Calculated properties

Q: What does r2SCAN give for Sr2GdSbO6 in P21/c?
A: The volume is 14 Å³/atom.

Q: What does r²SCAN+rVV10 give for Ba3GeS5 in I4/mcm?
A: The volume is 27 Å³/atom.
In experiments on Ba3GeS5 (Pnma), the volume is 27.49 Å³/atom (296 K, diffraction).